[r2SCAN+rVV10] cubic ZnTe [F4̄3m], (110) slab: surface semilocal ionisation energy = 5.36 eV, surface semilocal electron affinity = 3.53 eV; vs experiment: surface ionisation energy 5.76 eV ((110) face); ZnTe (zincblende, F-43m): surface electron affinity 3.53 eV
[r2SCAN+rVV10] SbO(AsO4) [P212121], (010) surface: surface semilocal ionisation energy = 9.79 eV, surface semilocal electron affinity = 6.88 eV